Computed values

formula & space group & system & functional & estimated energy of Ce³⁺'s 5d-4f emission [eV] \\
\hline
LiBaAl$_{3}$N$_{4}$ & I4$_{1}$/a & - & an estimate of Ce³⁺'s light (PBEsol ΔSCF and a learned potential's force constants, scaled to measurement) & 2.33 \\
SrCaSiO$_{4}$ (strontium calcium orthosilicate) & Pnma & site: Sr & an estimate of Ce³⁺'s light (PBEsol ΔSCF and a learned potential's force constants, scaled to measurement) & 3.11 \\
monazite lanthanum(III) phosphate & - & - & an estimate of Ce³⁺'s light (PBEsol ΔSCF and a learned potential's force constants, scaled to measurement) & 3.70 \\